{"formula": "witherite (BaCO3)", "sg": "Pnma", "case": "electrons", "xc": "HSE06 + spin-orbit coupling", "maximum PF/τ at 600 K [×10¹⁰ W/(m K² s)]": 11, "maximum PF/τ at 900 K [×10¹⁰ W/(m K² s)]": 19}
{"formula": "AgZn4Al5", "sg": "C2/m, #12", "xc": "r2SCAN meta-GGA", "real dielectric function ε1(633 nm)": -22, "ε″(633 nm)": 18}
{"formula": "Mg2Sn2As3P", "sg": "C2", "xc": "r2SCAN + spin-orbit coupling", "intrinsic Seebeck coefficient at 600 K with DOS scattering [μV K⁻¹]": -968, "intrinsic Seebeck coefficient at 900 K with DOS scattering [μV K⁻¹]": -642}
{"formula": "MnNi6Zn", "sg": "P-6m2", "xc": "r2SCAN meta-GGA", "d ln M/d ln V": 0.79, "bulk modulus B [GPa]": 184}
{"formula": "weberite-type Ag2MgInF7", "case": "(011) surface plane, terminated by half a layer of F, with F beneath, from the bulk band edges", "xc": "r2SCAN meta-GGA", "VBM depth below vacuum [eV]": 7.6}
{"formula": "C16H10F4O2S2", "sg": "C2/c, #15", "xc": "r2SCAN+rVV10", "number of 2p electrons per carbon atom in filled states": 2.6, "barycentre of the filled part of the C 2p band referenced to the valence band edge Ev [eV]": -5.13, "number of 1s electrons per hydrogen atom in filled states": 0.7, "barycentre of the filled part of the H 1s band referenced to the valence band edge Ev [eV]": -5.42, "number of 2p electrons per oxygen atom in filled states": 4.6, "barycentre of the filled part of the O 2p band referenced to the valence band edge Ev [eV]": -3.28}
{"formula": "amorphous La2O3–Al2O3–TiO2 (45.7 mol% La2O3, 26.7 mol% Al2O3, 27.6 mol% TiO2)", "xc": "r2SCAN+rVV10", "remark": "a learned potential made the glass", "harmonic specific heat at 500 K [J/(g K)]": 0.500, "harmonic specific heat at 600 K [J/(g K)]": 0.516}
{"formula": "La2CuScS5", "sg": "Pnma, #62", "xc": "r2SCAN meta-GGA", "volume per atom [Å^3/atom]": 21}
{"formula": "Mg4SiGeO8", "sg": "F-43m, #216", "xc": "DFT (PBEsol)", "lowest optical phonon frequency at Γ (imaginary shown as negative) [cm⁻¹]": 196.5, "ε∞ (isotropic average)": 3.270, "orientationally averaged refractive index in the long-wavelength limit": 1.808, "linear birefringence (e-ray index minus o-ray index)": 0.000}
{"formula": "chalcopyrite copper aluminum diselenide", "xc": "r2SCAN meta-GGA", "specific heat capacity at 300 K [J/(g K)]": 0.373}
{"formula": "Mg6SeS5", "sg": "C2/m", "case": "Cr on Mg's site, site 4i at 0.26 0 0.75, in the growth that favours it most", "xc": "r2SCAN with HSE06 band edges", "charge-state +2 formation energy (EF at the VB maximum) [eV]": -1.21, "charge-state +1 formation energy (EF at the VB maximum) [eV]": -1.50, "charge-state 0 formation energy (EF at the VB maximum) [eV]": 0.43, "charge-state -1 formation energy (EF at the VB maximum) [eV]": 3.49}
{"formula": "NiSi64", "sg": "P-43m, #215", "case": "(100) surface plane, terminated by 8 Si, with NiSi8 beneath, from the bulk band edges", "xc": "r2SCAN meta-GGA", "VBM depth below vacuum [eV]": 4.8}
{"formula": "TiTa3Al2C2", "sg": "P3m1, #156", "xc": "r2SCAN meta-GGA", "nearest-neighbour bond length d(Ti–C) [angstrom]": 2.11, "nearest-neighbour bond length d(Ta–C) [angstrom]": 2.17, "nearest-neighbour bond length d(Ta–Al) [angstrom]": 2.85, "nearest-neighbour bond length d(Ti–Al) [angstrom]": 2.85}
{"formula": "Y2Ru3Si", "sg": "P6_3/mmc, #194", "xc": "r2SCAN meta-GGA", "number of 4d electrons per yttrium atom in filled states": 2.1, "occupied Y 4d band centre relative to EF [eV]": -2.26, "number of 4d electrons per ruthenium atom in filled states": 7.3, "occupied Ru 4d band centre relative to EF [eV]": -2.42, "number of 3p electrons per silicon atom in filled states": 2.8, "occupied Si 3p band centre relative to EF [eV]": -3.72}
{"formula": "SrSc2O2", "sg": "I4/mmm, #139", "xc": "r2SCAN+rVV10, for the best-conducting or the mean polarisation", "remark": "above a zero of ε1 at 2.22 eV that is too damped to count", "lowest plasmon energy (best-conducting or mean polarization) [eV]": 11.98}
{"formula": "Sc8P3OS4", "sg": "R-3m, #166", "xc": "r2SCAN meta-GGA", "interband part of Im ε(ω) at a photon energy of 0.5 eV": 33, "interband part of Im ε(ω) at a photon energy of 0.75 eV": 11, "interband part of Im ε(ω) at a photon energy of 1 eV": 8.2, "interband part of Im ε(ω) at a photon energy of 1.25 eV": 6.3, "interband part of Im ε(ω) at a photon energy of 1.5 eV": 4.2, "interband part of Im ε(ω) at a photon energy of 2 eV": 2.9}
{"formula": "I41/amd MoB(001) on Ibam SiS2(010)", "xc": "r2SCAN+rVV10", "remark": "this method failed a lab check: work of separation", "work per unit area to separate the interface into two free surfaces [J/m2]": 0.75}
{"formula": "C14H12F2MnO6", "sg": "P21/c", "xc": "r2SCAN+rVV10", "distance to the convex hull [meV/atom]": 206, "cohesive energy per atom [eV/atom]": 5.12, "mass per unit volume [g/cm³]": 1.83}
{"formula": "VSe2H", "case": "sheet, two layers, turned 180°, Se over H", "xc": "MACE-MPA-0+D3(BJ) (machine-learned potential)", "adhesion energy between the two layers [J/m2]": 0.514}
{"formula": "Cs2RuO4", "sg": "Pnma", "xc": "HSE06 hybrid DFT", "calculated smallest direct gap [eV]": 2.70}
{"formula": "C6H12As2O8", "sg": "P-1, #2", "xc": "r2SCAN+D3(BJ)", "remark": "doubtful", "hole effective mass (harmonic mean over directions) [m_0]": 7.371}
{"formula": "Ta(AsO3)(TeO3)", "sg": "P2_1, #4", "xc": "r2SCAN, static, by perturbation theory", "static powder d_eff [pm/V]": 3.21, "largest static nonlinear optical coefficient d for parallel polarisations [pm/V]": 5.68}
{"formula": "ScRh2PtB", "sg": "P2/m, #10", "case": "Zn_{Pt} center, 1 in 6", "xc": "DFT (PBEsol)", "mean density of states in a window of roughly ±0.4 eV centred on EF [states/eV per atom]": 0.247}
{"formula": "Ag2CdGeS4", "sg": "I-42m, #121", "experimental value": "Ag2CdGeS4 (orthorhombic): band gap 2.32 eV; Ag2CdGeS4 (Pna21): band gap 2.32 eV (UV/vis/NIR diffuse reflectance)", "xc": "HSE06 hybrid DFT", "calculated smallest direct gap [eV]": 1.64, "calculated band gap including spin-orbit coupling [eV]": 1.61}